Al₂SnO₇B₂ [R32] was studied in r²SCAN, where its closest B–O contact distance equals 1.37 Å, its closest Al–O contact distance equals 1.68 Å and its closest Sn–O contact distance equals 2.54 Å.
Within r²SCAN, Ag₄S₂F [Cmcm] is found to have a free-carrier plasma frequency of 2.84 eV, a Fermi-surface rms average of v_F of 4.93 ×10⁵ m/s, a bulk resistivity × electron mean free path of 32.0 ×10⁻¹⁶ Ω m², a lowest Drude plasma frequency of 0.66 eV, a max. plasma freq. of 4.75 eV and a ρ × λ (best axis) of 11.6 ×10⁻¹⁶ Ω m².
Within r2SCAN+rVV10, glassy HfSiAlOx (Hf:Si:Al = 41:32:27) (remark: a learned potential made the glass) is found to have a Cahill minimum lattice thermal conductivity at room temperature of 0.97 W m-1 K-1, a κ_min (Cahill-Pohl, high-T limit) of 1.1 W m-1 K-1, a longitudinal sound velocity v_l of 5.18 km s⁻¹ and a transverse sound velocity v_t of 2.83 km s⁻¹.
RhPTe [Pbca] was studied in r²SCAN, where its RMS atomic displacement (Te, a axis, 298 K) equals 0.059 Å, its rms vibrational amplitude of Te in the b direction at 298 K equals 0.060 Å and its u_rms of Te along c at 298 K equals 0.063 Å.
Within vdW-DF-cx, Ag₃Au₈ [C2/m] (biaxially strained by +3% in the (001) plane) is found to have a cell volume per atom of 17 Å3/atom.
Within r²SCAN, Ir₂TcW [Cmcm] is found to have a W 5d orbital occupancy per atom of 4.9, a barycentre of the filled part of the W 5d band referenced to the Fermi energy of -3.22 eV, a Tc 4d orbital occupancy per atom of 6.1, a barycentre of the filled part of the Tc 4d band referenced to the Fermi energy of -2.90 eV, an Ir 5d orbital occupancy per atom of 7.8 and a barycentre of the filled part of the Ir 5d band referenced to the Fermi energy of -3.70 eV.
Al on Si's site in Ca5Si2N6 [C2/m] (site 4i at 0.33 0 0.43, in the growth that favours it most) was studied in r2SCAN with HSE06 band edges (remark: further charges may be stable), where its formation energy (charge 0, Fermi level at VBM) equals 1.21 eV and its formation energy (charge -1, Fermi level at VBM) equals 1.76 eV.
Within SevenNet-l3i5+D3(BJ) (machine-learned potential), SnHfSi₂O₈ [I4̄m2] is found to have a cell volume per atom of 11 Å3/atom.
AlInCaF₆ [P312] was studied in HSE06+BSE, where its binding energy of the lowest zero-momentum exciton equals 1.236 eV, its energy of the first bright exciton equals 4.005 eV and its refractive index at 589 nm including excitonic effects equals 1.746.
Within r²SCAN, Au₂CaSrAs₂ [P3̄m1] is found to have an elastic constant C11 of 153 GPa, an elastic constant C12 of 74.0 GPa, an elastic constant C13 of 26.5 GPa, an elastic constant C33 of 83.6 GPa, an elastic constant C44 of 26.9 GPa and an elastic constant C14 of 5.4 GPa.
The Au_Zn defect in Zn₂Pt₃La₂ [P2₁/m] (sublattice concentration 1/8) was studied in HSE, where its electronic DOS in a window of about ±0.4 eV centered on the Fermi energy equals 0.409 states/eV per atom.
In₃CuSr [I4mm] (cell parameters taken from LaCuIn₃) was studied in GGA-PBEsol, where its ρ_0λ along c equals 13.88 10⁻¹⁶ Ω m².
Within HSE06+D3(BJ), Ni₂NbTe₂Se [P2₁/m] (remark: doubtful: it includes the strain energy of another functional's geometry) is found to have a formation energy from the elements of -0.5 eV/atom.
Within HSE, the Hᵢ⁰ defect in GaMnInF₆ [P312] (27-atom simulation cell, with respect to the elemental phases) (remark: doubtful: it includes the strain energy of another functional's geometry) is found to have a formation energy of 2.8 eV.
The Ag_Mo defect in Mo₃Se₄ [R3̄] (sublattice concentration 1/12) was studied in r²SCAN, where its unit-cell parameter a equals 9.789 Å, its unit cell dimension c equals 11.18 Å and its mean dopant-site bond length (CN = 9) equals 2.778 Å.
Li on Mg's site in MgS2O7 [P-1] (site 1a at 0 0 0, in the growth that favours it most) was studied in r2SCAN with HSE06 band edges (remark: further charges may be stable), where its defect formation energy E^f for a mid-gap Fermi level equals -0.99 eV.
Within r²SCAN, VNbTa₄N₆ [P6̄] is found to have a unit-cell parameter a of 5.165 Å, a unit cell dimension c of 5.737 Å, a crystallographic density D_x of 11.92 g/cm3 and an average nearest-neighbor distance of 2.065 Å.
Sn₂Ga₃RhSc₃ [P6̄2m] was studied in r²SCAN, where its wavelength of the reflectance dip equals 570 nm and its reflectivity at the dip equals 47 %.
Within PET-OMAD-S (machine-learned potential), Sc2RuCu [Fm-3m] is found to have a longitudinal sound speed in the polycrystalline material of 5.157 km s⁻¹, a polycrystalline transverse sound velocity of 2.529 km s⁻¹ and a Debye temperature derived from elastic moduli of 334.8 K.
The Hg_Al defect in AlCrIn₂O₆ [R3] (sublattice concentration 1/4) was studied in r2SCAN+rVV10, where its substitution energy equals 9.0 eV.
Li₃OBr antiperovskite was studied in r²SCAN, where its principal EFG component V_zz at the Li site equals -0.61 ×10²¹ V/m², its electric field gradient asymmetry η at the lithium nucleus equals 0.00, its magnitude of e²qQ/h at the Li site equals 0.591 MHz, its highest NQR transition frequency for Li equals 0.296 MHz, its principal EFG component V_zz at the O site equals 0.00 ×10²¹ V/m² and its principal EFG component V_zz at the Br site equals 0.00 ×10²¹ V/m².
PtSrSi [P2₁3] was studied in r2SCAN+rVV10, where its modulus of rigidity equals 31 GPa and its Young's modulus E equals 83 GPa.
IrK₂Br₂F₄ [C2/m] was studied in r²SCAN, where its electron effective mass for density of states calculations equals 14 m_0, its effective DOS N_c (T = 300 K) equals 1.4e+21 cm⁻³, its separation between the lowest conduction band and the next one of the same spin equals 1.94 eV, its spin splitting between the conduction band edges equals 1.59 eV, its effective mass (holes) equals 3.5 m_0 and its m_h* (DOS) equals 2.5 m_0.
Within r²SCAN, half-Heusler SnNiHf is found to have a κ_L along a at room temperature (BTE, r2SCAN) of 19.07 W m-1 K-1, a b-axis κ_l at room temperature obtained by solving the BTE with the r²SCAN functional of 19.07 W m-1 K-1, a κ_L,c(300 K) from DFT (r2SCAN) + phonon BTE of 19.07 W m-1 K-1, a phonon mean free path at 50% cumulative lattice thermal conductivity at room temperature (BTE, r2SCAN) of 74.9 nm, a mean κ_lat at room temperature with no phonon–isotope scattering (r2SCAN phonon BTE) of 19.98 W m-1 K-1 and a proportion of heat-carrying phonon scattering due to four-phonon interactions in an r2SCAN BTE calculation at room temperature of 3.4 %. In the lab, it shows a thermal conductivity of 12 W/(m K) (300 K) and a thermal conductivity of 6.7 W/(m K) (half-Heusler, 298 K).
The (100) surface of sulvanite Cu3NbTe4 [P-43m] was studied in r2SCAN+rVV10, where its valence band maximum below the vacuum level equals 4.6 eV.
CoIrLu₂ [P4/mmm] (P = 2.5 GPa) was studied in LAK, where its electronic DOS in a window of about ±0.2 eV centered on the Fermi energy equals 0.338 states/eV per atom, its mean Fermi velocity ⟨v_F⟩ equals 5.835 10⁵ m/s, its spin polarisation near the Fermi level equals 2.87 % and its largest local magnetic moment (spin contribution) equals 1.419 Bohr magnetons.
Cu₅LiP₂S₈ [Pm] was studied in r²SCAN, where its net spin moment equals 0.0 μB/atom.
Within r2SCAN+D3(BJ), a two-dimensional structure of Sn₂TeSe₆ [C2/m] (layer count 1) is found to have a cleavage energy of 0.3 J/m2.
Y₄SiPTe₂ [P2/m] was studied in r2SCAN+rVV10, where its barycentre of the filled part of the Te 5s band referenced to the Fermi energy equals -12.23 eV, its Te 5p orbital occupancy per atom equals 4.6 and its barycentre of the filled part of the Te 5p band referenced to the Fermi energy equals -3.86 eV.
Ag3GeCl2F6 [C2/m] was studied in r²SCAN, where its principal EFG component V_zz at the Ge site equals -2.46 ×10²¹ V/m², its electric field gradient asymmetry η at the germanium nucleus equals 0.58, its magnitude of e²qQ/h at the Ge site equals 11.6 MHz, its highest NQR transition frequency for Ge equals 1.89 MHz, its principal EFG component V_zz at the Cl site equals 13.7 ×10²¹ V/m² and its electric field gradient asymmetry η at the chlorine nucleus equals 0.29.
AlBa₆Sb₂ [P6̄2m] was studied in r2SCAN+rVV10, where its Ba 5p orbital occupancy per atom equals 6.0, its barycentre of the filled part of the Ba 5p band referenced to the Fermi energy equals -14.68 eV, its Al 3p orbital occupancy per atom equals 3.5, its barycentre of the filled part of the Al 3p band referenced to the Fermi energy equals -0.90 eV, its Sb 5s orbital occupancy per atom equals 1.8 and its barycentre of the filled part of the Sb 5s band referenced to the Fermi energy equals -9.12 eV.
Within r2SCAN+rVV10 with HSE06 band edges, Pbca HfO2(010) on P42/nmc ZrO2(001) is found to have a VBM of HfO₂ relative to ZrO₂ of 0.225 eV and a CBM of HfO₂ relative to ZrO₂ of 0.542 eV.